First-principles data

r2SCAN+U+rVV10 run on Tl3Fe2Cl9 (space group No. 164) finished: ΔE_hull = 0.0 meV atom⁻¹, mass per unit volume = 5.04 g/cm^3, E_form (SOC) = -1.093 eV per atom
r2SCAN+rVV10 run on La6Bi2Sb3Se(100) surface (space group No. 12), La2BiSb-terminated, with La2SbSe beneath finished: isotropic surface stress f (tensile positive) = 0.8 N/m
r2SCAN+rVV10 run on W(110) on N-ended Ta2N(0001) (ε-Fe2N structure) finished: separation work = 4.11 J m-2, effective work of adhesion min(W_sep, 2γ_metal) = 4.11 J m-2, angle of contact = 87 °, interlayer distance at the interface = 1.36 Å
r²SCAN run on SrCu6As4(11-21) surface (space group No. 187) finished: surface energy = 0.48 J m-2
r2SCAN+rVV10 run on Sc5As4Se (space group I4/m) finished: total magnetic moment per atom = 0.00 μ_B/atom
HSE06+D3 run on C17H15NO4 (space group No. 1), at 3 GPa finished: calculated direct band gap = 3.358 eV
HSE06 run on epsilon-MoO3, S_O, site 2e at 0.6 0.25 0.18 finished: spectral width of the emission at T = 300 K (e⁻ capture, initial q = +4) = 0.33 eV
r²SCAN run on MgIn7La4Pt2Li2 (space group No. 1), -1.5% biaxial strain in the (001) plane, other dimensions held finished: average distance from each atom to its closest neighbor = 2.852 Å, minimum first-shell coordination distance d_min of Li = 2.736 Å, distance from lithium to the furthest atom in its first coordination sphere = 3.364 Å
PET-OMat-S (machine-learned potential) run on Sc2CrPt9 (space group P4/mmm) finished: formation energy = -0.77 eV per atom
PBEsol+D3 run on Cs3KRb2Te6 (space group Imm2) (remark: doubtful: it includes the strain energy of another functional's geometry) finished: formation energy = -0.87 eV per atom
a Pourbaix diagram (r2SCAN, with tabulated energies of ions and oxides) run on GaAl(BO3)2 (space group R-3), pH: 7 finished: thermodynamic driving force for aqueous decomposition at pH 7 and a potential of 1.23 V = 0.08 eV per atom, mole fraction of constituent elements other than O and H leached or evolved as gas at 1.23 V, pH 7 = 50 %
r²SCAN run on Ni8In2As (space group No. 123) finished: 3d-projected local density of states at the Fermi level per eV per nickel atom = 0.75, 5s-projected local density of states at the Fermi level per eV per indium atom = 0.092, 5p-projected local density of states at the Fermi level per eV per indium atom = 0.11, 4s-projected local density of states at the Fermi level per eV per arsenic atom = 0.011, 4p-projected local density of states at the Fermi level per eV per arsenic atom = 0.20